At the WC level, InPd$_5$Sb in No. 123 shows an enthalpy of formation of -0.42 eV/atom.
According to r2SCAN+rVV10 with HSE06 band edges, a tetragonal hafnium oxide (001)/calcium pyrotantalate (100) junction has a valence band offset E$_v$(HfO$_2$) − E$_v$(Ca$_2$Ta$_2$O$_7$) of -3.19 eV and a conduction band offset E$_c$(HfO$_2$) − E$_c$(Ca$_2$Ta$_2$O$_7$) of -0.600 eV.
According to r2SCAN meta-GGA, Tb3Pd7P4 in C2/m has a number of 5d electrons per terbium atom in filled states of 2.2, a barycentre of the filled part of the Tb 5d band referenced to the Fermi energy of -3.14 eV, a number of 4d electrons per palladium atom in filled states of 9.2, a barycentre of the filled part of the Pd 4d band referenced to the Fermi energy of -3.47 eV, a number of 3p electrons per phosphorus atom in filled states of 3.7 and a barycentre of the filled part of the P 3p band referenced to the Fermi energy of -4.14 eV.
According to r2SCAN+D4, TiTa2B3 in Cmcm has a bulk modulus of 277 GPa.
Experimentally, CdSe (P63mc) has a refractive index of 2.5 (single crystal, at 10000 nm). Experimentally, CdSe (wurtzite, P63mc) has an electronic permittivity of 6.1 (directional average). According to r2SCAN meta-GGA, cadmium(II) selenide (CdSe) in No. 136 (remark: doubtful: two programs disagree under PBEsol) has an average ε$_∞$ of 6.075 and a n$_{avg}$ (long-wavelength limit, mean over directions) of 2.465.
At the r2SCAN+rVV10 level, tantalum dioxide (100) grown on hafnium oxide (011) (Pbca) (remark: this method failed a lab check: work of separation) shows a work of separation W$_{sep}$ of 2.01 J/m2.
According to HSE06 + SOC, Hg$_2$MgTe$_3$ in No. 36 has an intrinsic a-axis thermopower at 600 K of -511 μV/K, an intrinsic a-axis thermopower at 900 K of -340 μV/K, a Seebeck coefficient S$_b$ of the undoped material at 600 K of -507 μV/K, a Seebeck coefficient S$_b$ of the undoped material at 900 K of -338 μV/K, a S$_c$ (undoped, 600 K) of -580 μV/K and a S$_c$ (undoped, 900 K) of -377 μV/K.
According to r2SCAN meta-GGA, CaLiGe in No. 62 has a shear modulus μ of 25.4 GPa, an E of 62.9 GPa, a Poisson ratio (ν) of 0.24, a ρ of 3.08 g/cm³, a bulk modulus (K) of 39.9 GPa and an A$_U$ of 0.34.
According to r2SCAN meta-GGA, AuPtTaMg in No. 123 has a ρ of 14.89 g/cm³ and a mean nearest-neighbour (NN) spacing of 2.792 angstrom.
In the lab, NiBaGe (Pnma) shows a volume of 25.03 Å³/atom (293 K, diffraction). At the r2SCAN+rVV10 level, NiBaGe in No. 64 shows an atomic volume of 24.7 Å^3/atom.
At the r2SCAN meta-GGA level, Sr3Gd4O9 in R3 (at 300 K) shows a lattice contribution to the thermal conductivity of 2.1 W/m·K, a lattice thermal conductivity without isotope scattering of 2.1 W/m·K, a phonon thermal conductivity κ$_{ph}$ in grains of size 100 nm of 1.6 W/m·K, a thermal diffusivity of the lattice of 0.96 mm²/s, a constant-volume volumetric heat capacity ρc_v of 2.14 MJ/(m³ K) and a heat-capacity-weighted anharmonic linewidth-to-frequency ratio in percent of 4.9.
At the SevenNet-l3i5 (machine-learned potential) level, LaIrO5 in C2/c shows a bulk modulus of 113 GPa.